Simulation summary

r²SCAN+rVV10 predicts that Cs2GaSb2 (Pnma) has a shear modulus of 9.5 GPa, a Young's modulus of 23.8 GPa, a Poisson ratio of 0.26, a density of 4.60 g/cm³, a hydrostatic bulk modulus of 16.4 GPa and a universal anisotropy index of 0.81.

r²SCAN gives Hf$_3$C$_2$O (C2/m, no. 12) a shear modulus of 161 GPa, a Young's modulus of 391 GPa, a Poisson ratio of 0.22, a density of 12.9 g/cm³, a hydrostatic bulk modulus of 231 GPa and a universal anisotropy index of 0.03.

r²SCAN gives Ca2Nb2O7 (C2/m) a shear modulus of 30 GPa and a Young's modulus of 82 GPa.

r²SCAN gives Ba$_2$Sr$_3$Mg$_4$ intermetallic (P$\bar{3}$m1, no. 164) a shear modulus of 7.9 GPa, a Young's modulus of 20.5 GPa, a Poisson ratio of 0.29, a density of 2.82 g/cm³, a hydrostatic bulk modulus of 16.5 GPa and a universal anisotropy index of 3.3.

r²SCAN+rVV10 predicts that alpha-Sr3(PO4)2 (R-3m) has a shear modulus of 54 GPa and a Young's modulus of 138 GPa.

r²SCAN gives LaGaO$_3$ (lanthanum gallium oxide) (P4/mbm, no. 127) a shear modulus of 103 GPa, a Young's modulus of 263 GPa, a Poisson ratio of 0.27, a density of 7.25 g/cm³, a hydrostatic bulk modulus of 193 GPa and a universal anisotropy index of 0.10. Experimentally, LaGaO3 (Pnma) has a bulk modulus of 165 GPa (second-order Birch-Murnaghan fit to published V-P data). Experimentally, LaGaO3 (perovskite, Pnma) has a density of 7.208 g/cm³ (from unit-cell volume).

r²SCAN+rVV10 predicts that Sr$_4$Ga$_8$Ge$_{15}$ (strontium gallium germanide) (R3, no. 146) has a shear modulus of 34 GPa and a Young's modulus of 86 GPa.

r²SCAN predicts that La$_2$Pd$_3$Si$_3$ (lanthanum palladium silicide) (Pmmn, no. 59) has a shear modulus of 43.9 GPa, a Young's modulus of 117 GPa, a Poisson ratio of 0.33, a density of 7.14 g/cm³, a hydrostatic bulk modulus of 114 GPa and a universal anisotropy index of 0.06.